First-principles data

r²SCAN+rVV10 gives MgTeO3 (Cmc21) a formation enthalpy of -1.89 eV atom⁻¹.
DFT (r2SCAN) predicts that Li2 Mg1 Nb4 O8 (P2/m, no. 10) has a formation enthalpy of -2.64 eV atom⁻¹.
r²SCAN+rVV10 predicts that Au1 Ca1 Ge2 Pd1 (I-4m2, no. 119) has a formation enthalpy of -0.59 eV atom⁻¹.
PET-MAD-S 1.6+D3(BJ) (machine-learned potential) predicts that Al1 Li1 S2 (P-4m2, no. 115) has a formation enthalpy of -1.53 eV atom⁻¹.
r²SCAN-L predicts that Cd1 Mg3 O4 (Pmmm, no. 47) has a formation enthalpy of -2.40 eV atom⁻¹.
DFT (PBEsol) gives Cd1 Hg5 Se2 Te4 (C2, no. 5) a formation enthalpy of -0.21 eV atom⁻¹.
r²SCAN+rVV10 gives Ag2 Cu1 P1 (Cmmm, no. 65) a formation enthalpy of 0.00 eV atom⁻¹.
As measured, CaAlSiO4F (C2/c) has a formation enthalpy of -2733 kJ/mol, or -3.541 eV/atom (298.15 K, thermodynamic retrieval using the calorimetric entropy). DFT (r2SCAN) predicts that CaAlSiO4F (C2/c) has a formation enthalpy of -3.44 eV atom⁻¹.
DFT (r2SCAN) gives Ca1 P3 Rh6 Si1 (P-6m2, no. 187) a formation enthalpy of -0.96 eV atom⁻¹.
hybrid DFT (HSE06) gives InGaPSb (R3m) (remark: doubtful: it includes the strain energy of another functional's geometry) a formation enthalpy of -0.16 eV atom⁻¹.
DFT (r2SCAN) predicts that B1 La2 Pd4 Pt2 (I4/mmm, no. 139) has a formation enthalpy of -0.86 eV atom⁻¹.
In experiments on O4 Tl2 W1 (phase not stated), the formation enthalpy is -1159 kJ/mol (298 K). r²SCAN+rVV10 predicts that O4 Tl2 W1 (P-3m1, no. 164) has a formation enthalpy of -1.75 eV atom⁻¹.
PET-OMat-S+D3(BJ) (machine-learned potential) predicts that Al1 Ga3 N2 P2 (Cm, no. 8) has a formation enthalpy of -0.44 eV atom⁻¹.
DFT (LDA) gives CuAgGa4As2S4 (C222) a formation enthalpy of -0.49 eV atom⁻¹.
MS-PBEl gives Al1 Co6 Ga1 (P4/mmm, no. 123) (superlattice with 1/1 periodicity) (remark: doubtful: it includes the strain energy of another functional's geometry) a formation enthalpy of -0.24 eV atom⁻¹.
DFT (r2SCAN) gives Ga2 Ni12 Si1 Ta1 (I4/mmm, no. 139) a formation enthalpy of -0.34 eV atom⁻¹.